Computed values

* CsKZrS3 [C2/c], interstitial H: r2SCAN+rVV10 with HSE06 band edges (remark: further charges may be stable) transition level above valence band (+1/-1) 1.94 eV, transition level below conduction band (+1/-1) 1.06 eV
* Sc₃CrAl₃Si₂ [P6̄2m]: r²SCAN field gradient Vzz (Si) -1.71 ×10²¹ V/m², field gradient's asymmetry (Si) 0.05
* Sc5Ge4 [Pnma]: GGA-PBEsol superconducting gap 0.041 meV, London penetration depth 130 nm, coherence length 740 nm, Sommerfeld coefficient with phonon enhancement 16 mJ/(K² mol of formula units), states of both spins at Fermi level 0.54 per eV per atom, plasma energy 1.7 eV
* Ni₂ZnIn [Fm3̄m]: r²SCAN energy of formation -0.16 eV per atom
* Co₂GaGe₂ [P3̄m1], (0001) surface plane, 9.4 Å film: GGA-PBEsol density of states within about 0.2 eV of the Fermi level 0.550 states/eV per atom
* Cu₂La₂Sb₂N [I4/mmm]: r2SCAN+D3(BJ) calculated band gap 0.00 eV
* wurtzite AlN [P63mc], Ge on Al's site next to Sc on Al's site: HSE (remark: some electrons of Ge_Al–Sc_Al(-2) may be the host's own) net spin moment (charge -2) 1 μB
* rock salt-type KBr(001)/Pd(111) interface: r2SCAN+rVV10 with HSE06 band edges electron barrier 2.43 eV
* Sr2GeO4 [Pnma]: r²SCAN energy above hull 23 meV/atom, cohesive energy 5.41 eV/atom, density 4.96 g/cm³
* PdV2O6 [C2/c]: r²SCAN bulk modulus 59 GPa
* La₄PdZn [F4̄3m]: r²SCAN electrons outside the atoms per formula unit 0.02
* HoB₄ [P4/mbm]: r²SCAN wavelength (dip in reflectance) 520 nm, reflectance (dip in reflectance) 29 %
* K4Sn2Sb2BrCl [R3m], temperature: 300: Boltzmann equation in r2SCAN+rVV10 mean lattice thermal conductivity at 300 K by the Boltzmann equation in r2SCAN 1.36 W/(m K), lattice thermal conductivity in its worst direction at 300 K by the Boltzmann equation in r2SCAN 0.85 W/(m K), ratio of the best direction's lattice thermal conductivity to the worst's at 300 K by the Boltzmann equation in r2SCAN 1.89, mean width of the phonons, as a share of their frequency, at 300 K by the Boltzmann equation in r2SCAN 3.29 %, share of the lattice thermal conductivity that is tunnelling between modes at 300 K by the Boltzmann equation in r2SCAN 11.15 %
* Li₂PbThTe₄ [P2/m]: r2SCAN+rVV10 energy above hull 24 meV/atom, cohesive energy 3.91 eV/atom, density 6.55 g/cm³, formation energy with spin-orbit coupling -1.047 eV/atom
* β-GaSe [P63/mmc], N on Se's site, in the growth that favours it most: r2SCAN+rVV10 with HSE06 band edges formation energy with Fermi level in mid gap 1.49 eV
* Ga₃AlAsSb₃ [R3m], on the lattice of Ga3AlPSb3: r²SCAN mean distance to the nearest neighbour 2.562 Å, mean distance from the As site to its 4 nearest neighbours 2.525 Å
* Pb₂Ti₃O₈ [C2/m], point defect Tl_Pb, in the growth that favours it most: r2SCAN+rVV10 with HSE06 band edges formation energy with Fermi level at valence band top (charge +1) -0.29 eV, formation energy with Fermi level at valence band top (charge -1) 1.32 eV
* AgNbS₃ [Cmcm]: r²SCAN elastic constant (C44) 49.9 GPa, elastic constant (C55) 54.5 GPa, elastic constant (C66) 8.6 GPa
* InAl₂P₂As [I4̄m2]: r2SCAN+D4 (remark: doubtful) mean electron mass 0.33 electron masses
* ZnInAlTe₃Se [P1], p-type transport: HSE06 + spin-orbit coupling highest power factor over relaxation time (with a coefficient of at least 100 microvolt per K, 300 K) 3.8 ×10¹⁰ W/(m K² s), highest power factor over relaxation time (with a coefficient of at least 100 microvolt per K, 600 K) 30 ×10¹⁰ W/(m K² s)
* cubic double perovskite BaBiO₃: r²SCAN volume 16.7 Å³ per atom [experiment: volume = 16.90 Å³/atom (diffraction)]
* 1L-BiOI/1L-HfNI: r2SCAN+rVV10 (remark: unreliable, as it has next to no gap) binding energy 13.04 meV/Å², spacing 3.842 Å
* Tb₂Co₂I [P6₃/mmc]: r²SCAN highest phonon frequency 286 cm-1, mean phonon frequency 123 cm-1, Debye temperature of the mean phonon frequency 235 K, widest phonon gap 0 cm-1, zero point energy 22.8 meV/atom, isochoric specific heat at 298 K 0.214 J/(g K)
* SrCa₅Se₆ [C2/m], (010) surface plane, 6.3 Å film: r2SCAN+D3(BJ) surface energy 1.12 J/m²
* CuPN₂ [I4̄2d], P 2p3/2: HSE binding energy from the valence band top 132.00 eV
* CeAg2Si2 [I4/mmm]: r²SCAN density 7.10 g/cm³
* RbGeI₃ [Pnma]: r2SCAN+rVV10 shifted to the HSE06 gap refractive index at 589 nm (along a) 2.55, refractive index at 589 nm (along b) 2.67, refractive index at 589 nm (along c) 2.51
* 3R-AgGaO₂: GGA-PBEsol energy of formation -1.30 eV per atom
* Ir₃Fe₃Cu₂ [Cmmm], -1.2% biaxial strain in the (001) plane: HSE calculated band gap 0.00 eV
* Cu₂InAlTe₄ [I4̄], point defect Al_In, in the growth that favours it most: r2SCAN+rVV10 with HSE06 band edges formation energy with Fermi level in mid gap 0.02 eV
* Sr₂Ca₂MnFe₃O₁₂ [Pm]: r2SCAN+U site moments (Mn) 2.78 μB
* Li₄Ga₃Si₃O₁₂Cl [P4̄3n]: r²SCAN bulk modulus 59 GPa